r2SCAN meta-GGA predicts that MgAu2Al3 (Pmc21, orthorhombic) has an Au–Al nearest-neighbor distance of 2.53 angstrom and a Mg–Au nearest-neighbor distance of 2.81 angstrom.
r2SCAN+rVV10 gives P-3m1 Ge2Sb2Te5(0001) on P63mc ZnS(0001)A [4H polytype] an interface separation energy of 0.45 J/m², a minimum distance across the interface d_min of 2.55 angstrom and an interfacial dipole of 0.05 eV.
r2SCAN meta-GGA predicts that kesterite Cu2ZnGeS4 (I-4) has an E_form of -0.6 eV/atom.
r2SCAN meta-GGA gives HfVCAs (P-3m1, trigonal) an E_form of -0.8 eV/atom.
r2SCAN meta-GGA gives Y2Ag (Cmcm, orthorhombic) an Y–Ag nearest-neighbor distance of 3.04 angstrom.
DFT (PBEsol) predicts that LaTaO4 (I41/a) (+3.6% biaxial strain in the (001) plane) has a min. optical phonon freq. at Γ (imag. as negative) of 78.59 1/cm.
HSEsol gives Rh2WO6 (P42/mnm, tetragonal) a calculated E_gap of 1.1 eV.
r2SCAN meta-GGA gives MnCo3As4 (P2/m) a PDOS(E_F) of manganese 3d orbitals per eV per atom of Mn of 0.31, a PDOS(E_F) of cobalt 3d orbitals per eV per atom of Co of 0.53, a PDOS(E_F) of arsenic 4s orbitals per eV per atom of As of 0.043 and a PDOS(E_F) of arsenic 4p orbitals per eV per atom of As of 0.25.
r2SCAN+D4 gives C18H4Cl4As4S4 (P-1, triclinic) (uniaxially strained by +3% along [001]) an effective mass of electrons of 2.35 m_e.
HSE06 hybrid DFT predicts that defect chalcopyrite ZnIn2Te4 has a calculated E_gap of 1.7 eV. As measured, it has a band gap of 1.4 eV (roughly, a direct gap, at an unstated temperature, by optical absorption).
HSE06 hybrid DFT predicts that arsenic-site silicon in SrZr4(AsO4)6 (R-3, rhombohedral) has a (0/-1) charge transition level above the VBM of 1.30 eV and a (0/-1) charge transition level below the CBM of 5.11 eV.
r2SCAN+rVV10 predicts that C14H12FNO2 (Pc, monoclinic) has a 2p-projected electron count per N site in the occupied bands of 3.6, an occupied N 2p band center relative to the valence band maximum of -4.21 eV, a 2p-projected electron count per F site in the occupied bands of 5.3 and an occupied F 2p band center relative to the valence band maximum of -6.24 eV.